Tables give the first ionisation energy of titanium as 659 kJ/mol. The first ionisation energy of nickel is 737 kJ/mol. In the gas phase, uranium has a first ionisation energy of 598 kJ/mol as a free atom. The measured first ionisation energy of barium is 503 kJ/mol. What is the first ionisation energy of antimony? It is 831 kJ/mol. The first ionisation energy of No is 639 kJ/mol. What is the first ionisation energy of erbium? It is 589 kJ/mol. The first ionisation energy of cadmium is 868 kJ/mol. Tables give the first ionisation energy of mercury as 1007 kJ/mol. The first ionisation energy of the rhenium atom is 756 kJ/mol.